Calculated properties

At the r2SCAN+U fit to orders, Monte Carlo level, cobalt trifluoride (No. 65) shows an antiferromagnetic ordering temperature T_N by total-energy mapping of 620 K. Measurements on CoF3 (perovskite) find a Néel temperature of 460 K.

According to r2SCAN+U fit to orders, Monte Carlo, PdNiF4 (No. 109) has an antiferromagnetic ordering temperature T_N by total-energy mapping of 110 K.

At the r2SCAN fit to orders, Monte Carlo level, SnNi2S4 (No. 65) (transition: Néel) shows an antiferromagnetic ordering temperature T_N by total-energy mapping of 762 K.

According to r2SCAN+U fit to orders, Monte Carlo, Fe2O5P (No. 109) (transition: Néel) has an antiferromagnetic ordering temperature T_N by total-energy mapping of 258 K. Experiment gives Fe2O5P (Pnma) a Néel temperature of 250 K.

According to r2SCAN+U fit to orders, Monte Carlo, MnSiF6 (P63/m) (transition: Néel) has an antiferromagnetic ordering temperature T_N by total-energy mapping of 1 K.